First-principles data

Calculations on VPdSe4 (C2/m, No. 12) with r²SCAN+rVV10 yield a volume per atom of 20.5 A^3/atom.
With PET-MAD-S 1.6 (machine-learned potential), we obtain for Pb2Sn2SeS3 (I4/mmm) a volume per atom of 26.4 A^3/atom.
Calculations on ZnTe (zinc telluride) (P6422, No. 181) with SevenNet-l3i5 (machine-learned potential) yield a volume per atom of 26.6 A^3/atom. When ZnTe (F-43m) is measured, the volume is 28.22 Å³/atom (diffraction).
Calculations on In2MgSeSTe2 (P1, No. 1) (P1 configuration, 50% heteroatomic pairs) with HSE06 yield a volume per atom of 31.8 A^3/atom.
Calculations on rhodochrosite (manganese(II) carbonate) (R-3c, No. 167) with AM05 yield a volume per atom of 10.2 A^3/atom. Experimentally, it has a volume of 10.29 Å³/atom (295 K, diffraction).
With r2SCAN, we obtain for V2FeS4 (C2/m, No. 12) a volume per atom of 16.6 A^3/atom.
Calculations on PrLaK2O4 (P2/m, No. 10) with r2SCAN yield a volume per atom of 18.4 A^3/atom.
Calculations on CsSnCl3 (Pna21) with r²SCAN+rVV10 yield a volume per atom of 33.5 A^3/atom. When CsSnCl3 (Pm-3m) is measured, the volume is 33.35 Å³/atom (diffraction).